First-principles data

* In4As3P (space group Pmm2), (010) slab, terminated by InAs over InAs and InP, from the bulk band edges: r2SCAN+rVV10 surface electron affinity χ 4.76 eV
* Cs4La3USe8 (space group R-3m): r2SCAN+rVV10 energy above the convex hull 1 meV atom⁻¹, atomization energy per atom 4.69 eV per atom, theoretical density 5.33 g/cm3, formation energy with SOC -1.968 eV per atom
* Co2Si (001) [Pnma] grown on SrO (100) [Fm-3m]: r2SCAN+rVV10 (remark: this method failed a lab check: work of separation) separation work 1.41 J m⁻²
* Ba2CoCuN2 (space group Pmmm): r²SCAN net magnetic moment μ 0.02 μB/atom
* Ca2Mg2Cu (space group R-3m): SevenNet-0 (machine-learned potential) elastic modulus C44 9.49 GPa, Voigt-Reuss-Hill Poisson ratio ν_VRH 0.331, longitudinal sound speed in the polycrystalline material 4.488 km/s, vt (polycrystal) 2.258 km/s, ΘD (elastic) 255.3 K
* RbLaW2O8 (space group C2/m), F on O's site, site 4i at 0.08 0 0.91: r2SCAN with HSE06 band edges emission FWHM at 300 K for hole capture in charge state 0 0.68 eV
* MnReF6 (space group R-3): r2SCAN + SOC m_orb(Mn) for M ∥ c 0.006 μB, m_orb(F) for M ∥ c 0.007 μB, m_orb(Mn) for M ∥ a 0.005 μB, m_orb(Re) for M ∥ a -0.221 μB, m_orb(F) for M ∥ a 0.007 μB
* Ba4Sr3Y5Al3SiO18N2 (space group Pm): HSE06 calculated bandgap 3.84 eV
* Pd3Se (space group Cmcm): r²SCAN imaginary part of the dielectric constant due to interband transitions at 3 eV 12, imaginary part of the dielectric constant due to interband transitions at 5 eV 6.0
* Hf2Fe (space group Fd-3m): r²SCAN atomic volume 18.2 Å³/atom; vs expt.: volume = 18.29 Å³/atom (diffraction)
* Li2BaCrO4 (space group I-42m), magnetic configuration: parallel: PBEsol atomic volume 12.7 Å³/atom
* TbVB4 (space group Pbam): r²SCAN theoretical density 6.96 g/cm3, energy above the convex hull of competing phases -14 meV atom⁻¹, D(EF) 0.18 per eV per atom
* CoPd4Ni2Cu (space group P4mm): PET-OMat-S (machine-learned potential) minimum optical phonon frequency ω_min at the Γ point (imaginary modes negative) 63.99 cm^-1
* Nb8Sn2Ge (space group C2/m): r²SCAN abs. cross section per particle volume (small sphere in water, 400–700 nm) 10 μm²/μm³, abs. cross section per particle volume (small sphere in water, 700–1350 nm) 3.8 μm²/μm³
* hexagonal diiron phosphide: PBE0 polycrystalline shear modulus G 69.6 GPa, Young's modulus of a randomly oriented polycrystal 173 GPa, ν_iso 0.246
* WMoS4 (space group Amm2): r2SCAN + SOC (remark: The undoped crystal's own electrons and holes change the coefficient by 10 μV/K or more up to 10¹⁸ per cm³ at 900 K, and the second set's often at heavier doping and lower temperature too. Those values hang on the gap, and on giving electrons and holes the same relaxation time. r2SCAN usually makes a gap too narrow. HSE06 gives these bands a gap of 1.49 eV) Seebeck coefficient Sa of the undoped material at 600 K -89 μV/K, Seebeck coefficient Sa of the undoped material at 900 K -47 μV/K, Seebeck coefficient along b at zero doping and T = 600 K 168 μV/K, Seebeck coefficient along b at zero doping and T = 900 K 166 μV/K, intrinsic Seebeck coefficient along the c axis at 600 K -265 μV/K, intrinsic Seebeck coefficient along the c axis at 900 K -170 μV/K
* TiGeO4 (space group Cmmm), in the HfGeO4 lattice: DD-PBE0 calculated bandgap 2.31 eV
* CaY5Te6 (space group C2/m): r2SCAN+rVV10 electric field gradient Vzz at Ca -0.17 ×10²¹ V/m², ηQ(Ca) 0.01, unsigned quadrupole coupling constant (QCC) of Ca 0.171 MHz, highest nuclear quadrupole resonance frequency of calcium 0.037 MHz
* TaGaSeCl4 (space group C2): DD-r2SCANH calculated bandgap 3.39 eV
* Sr7Zr(BO3)6 (space group R-3), Be dopant on a B site (Be_B): r2SCAN with HSE06 band edges N_unpaired (q = +1) 0.00, N_unpaired (q = 0) 1, N_unpaired (q = -1) 0.00
* ErNiSi2 (space group Cmcm): r²SCAN electric field gradient Vzz at Ni 0.34 ×10²¹ V/m², ηQ(Ni) 0.82, unsigned quadrupole coupling constant (QCC) of Ni 1.35 MHz, highest nuclear quadrupole resonance frequency of nickel 0.746 MHz
* Sc6Ni5 (space group Immm), (001) slab, terminated by Sc2Ni over Sc2Ni and Ni: r²SCAN vacuum work function 3.34 eV
* ZrPdGe (space group Pnma): r²SCAN unsigned quadrupole coupling constant (QCC) of Pd 22.3 MHz, highest nuclear quadrupole resonance frequency of palladium 6.11 MHz, electric field gradient Vzz at Ge 5.49 ×10²¹ V/m², ηQ(Ge) 0.12, unsigned quadrupole coupling constant (QCC) of Ge 26.0 MHz, highest nuclear quadrupole resonance frequency of germanium 4.33 MHz
* NdY3S6 (space group P21/m): r²SCAN hole mass mh at 2 degrees from [10−1] 0.37 m_e, mh* along b 1.5 m_e, hole mass mh at 4 degrees from [101] 2.0 m_e